Calculated properties

[DFT (r2SCAN)] Ir1 Rh2 Zn3 Zr3 [No. 189] (remark: metallic, and in good metals electrons carry most of the heat): Debye temp. = 233 K, minimal lattice thermal conductivity (k_min) = 0.68 W m-1 K-1
[r2SCANh] Ir1 Sb3 [No. 204]: Debye temp. = 317 K [observed: Debye temperature = 303 K (skutterudite)]
[HSEsol] full-Heusler Ni2HfSn: Debye temp. = 328 K [observed: Debye temperature = 280 K (Heusler)]
[hybrid DFT (HSE06)] Ir3Ge7-type Mo3Sb7: Debye temp. = 308 K [observed: Debye temperature = 283 K (polycrystal, calorimetric, relaxation calorimetry)]